First-principles data

When rhombohedral Ca₂AsCl (space group R3̄m) is calculated with PET-OMAD-S (machine-learned potential), the lowest zone-center optical phonon frequency (negative if imaginary) is 82.36 cm-1. When tetragonal AlNaSi (space group P4/nmm) is calculated with DFT (PBEsol), the E_form is -0.09 eV atom⁻¹. We ran PET-OMAD-S (machine-learned potential) on ω-titanium and found that its bulk modulus is 102 GPa. When it is measured, the bulk modulus is 111 GPa (polycrystal, resonant ultrasound). We ran HSE06 hybrid DFT on rhombohedral BiLuO₃ (space group R3c) and found that its computed energy band gap is 4.20 eV.